{"compound": "cubic AgHf2S4", "space_group": "No. 227", "method": "DFT-r2SCAN", "volume per atom [Å³ per atom]": 22}
{"compound": "tetragonal TiCoGa5", "space_group": "No. 123", "method": "DFT-r2SCAN", "volume per atom [Å³ per atom]": 15}
{"compound": "tetragonal Ta2CrIr", "space_group": "No. 123", "method": "DFT-PBEsol", "volume per atom [Å³ per atom]": 15}
{"compound": "cubic W3Ru", "space_group": "No. 221", "method": "DFT-PBEsol", "volume per atom [Å³ per atom]": 15}
{"compound": "NiP2", "space_group": "Pnnm", "method": "DFT-r2SCAN", "volume per atom [Å³ per atom]": 14, "experiment": "NiP2 (C2/c): volume 14.59 Å³/atom (diffraction)"}
{"compound": "Ta3Ni", "space_group": "Cmmm", "system": "at 8 GPa", "method": "PBEsol+SOC", "volume per atom [Å³ per atom]": 15}
{"compound": "Ba2OS", "space_group": "R-3m", "method": "DFT (LDA)", "volume per atom [Å³ per atom]": 25}
{"compound": "orthorhombic Rb3Al2(NO2)F10", "space_group": "No. 25", "method": "DFT-r2SCAN", "volume per atom [Å³ per atom]": 16}
{"compound": "monoclinic Sr8Ga2Ge", "space_group": "No. 12", "method": "DFT-r2SCAN", "volume per atom [Å³ per atom]": 38}
{"compound": "orthorhombic NbNi", "space_group": "No. 51", "method": "TM", "volume per atom [Å³ per atom]": 14}
{"compound": "monoclinic Ta2Pd4Ag3", "space_group": "No. 12", "method": "DFT-PBEsol", "volume per atom [Å³ per atom]": 16}
{"compound": "orthorhombic W3Mo", "space_group": "No. 63", "method": "DFT-r2SCAN", "volume per atom [Å³ per atom]": 16}
{"compound": "triclinic C30H24F6N8O8S2Zn", "space_group": "No. 2", "method": "r2SCAN+rVV10", "volume per atom [Å³ per atom]": 10}
{"compound": "orthorhombic Be2Hg2STe3", "space_group": "No. 25", "system": "-2% biaxial strain in the (001) plane", "method": "vdW-DF2", "volume per atom [Å³ per atom]": 28}
{"compound": "orthorhombic Sr2InTeSe5", "space_group": "No. 36", "method": "r2SCAN+rVV10", "volume per atom [Å³ per atom]": 28}
{"compound": "tetragonal Cu9In2Ge", "space_group": "No. 123", "system": "+1% biaxial strain in the (110) plane", "method": "PET-OMAD-S (machine-learned potential)", "volume per atom [Å³ per atom]": 13}
{"compound": "orthorhombic LiHTe", "space_group": "No. 40", "method": "DFT-HSE06", "volume per atom [Å³ per atom]": 23}
{"compound": "orthorhombic CaY3Ag2", "space_group": "No. 26", "method": "DFT-r2SCAN", "volume per atom [Å³ per atom]": 28}
{"compound": "trigonal Li14Mn2O9", "space_group": "No. 147", "system": "+1% biaxial strain in the (0001) plane", "method": "r2SCAN+rVV10", "volume per atom [Å³ per atom]": 9}
{"compound": "Sc3Zr3Ni2", "space_group": "Cm", "method": "DFT-r2SCAN", "volume per atom [Å³ per atom]": 20}
{"compound": "orthorhombic Pt11Ge6", "space_group": "No. 38", "method": "DFT-r2SCAN", "volume per atom [Å³ per atom]": 16}
{"compound": "monoclinic Fe2HfSe4", "space_group": "No. 12", "method": "r2SCAN+U+rVV10", "volume per atom [Å³ per atom]": 24}
{"compound": "monoclinic CaAsN", "space_group": "No. 11", "method": "rev-vdW-DF2", "volume per atom [Å³ per atom]": 19}
{"compound": "trigonal GaAl2PBi2", "space_group": "No. 156", "method": "DFT-r2SCAN", "volume per atom [Å³ per atom]": 28}